Reported measurements

formula, source, value [cal/mol]
"Ag (Fm-3m): Activation energy Q for tracer diffusion of dilute Ru in single-crystal Ag, from D = D0 exp(-Q/RT) with D0 = 180 cm2/s over 793-945 degC (uncertainty 1000 cal/mol; a positive barrier that includes vacancy formation and migration, not a heat of solution)", experimental, 65800
"C (Fd-3m, 298.16 K): Enthalpy of the transition from hexagonal graphite (P63/mmc) to diamond at 298.16 K, H(diamond) minus H(graphite), per mole of carbon atoms; positive means graphite lies lower (uncertainty 20.3 cal/mol)", experimental, 453.2
"HgS (F-43m): Directly determined enthalpy of the transition from cinnabar (P3121) to zinc-blende metacinnabar, H(zinc blende) minus H(cinnabar), per mole of HgS; positive means cinnabar lies lower", experimental, 950